With DFT-HSE06, we obtain for CsBeP in P4/nmm a calculated Eg of 0.0 eV.

Calculations on Sb3Te5 in I4/mmm, tetragonal with r2SCAN+rVV10 yield a calculated Eg of 0.0 eV.

With DSH, we obtain for chlorine (Cl) in Cmce, orthorhombic (+2.25% uniaxial strain along [100]) a calculated Eg of 6.5 eV.

Calculations on Nd2Cu2Hg in Cmmm, orthorhombic with DFT-HSE06 (remark: 4f levels left out) yield a calculated Eg of 0.0 eV.

With DFT-r2SCAN, we obtain for Mg2Pd9Pt in P4/mmm, tetragonal a calculated Eg of 0.0 eV.

With DFT-HSE06, we obtain for ordered Sn0.125Ge0.125Si0.75 in R3m, rhombohedral a calculated Eg of 0.7 eV.

With PBEsol+SOC, we obtain for Co2Pt2PdNi in P4mm, tetragonal (-0.75% biaxial strain in the (001) plane) a calculated Eg of 0.0 eV.

Calculations on NaSr15Ir8Ta8O48 in I-4 with DFT-r2SCAN yield a calculated Eg of 0.0 eV.

Calculations on PdAuF6 in P-1 with DFT-r2SCAN yield a calculated Eg of 0.6 eV.

Calculations on K2PbUSe4 in P2/m, monoclinic with DFT-HSE06 yield a calculated Eg of 2.1 eV.

Calculations on LaCsSeTe in R3m with SG4 yield a calculated Eg of 1.6 eV.

Calculations on Mn4Ta2O9 in Cc, monoclinic with r2SCAN+U yield a calculated Eg of 3.0 eV. As measured, Mn4Ta2O9 (P-3c1) has a band gap of 3.5 eV (powder, UV-vis diffuse reflectance).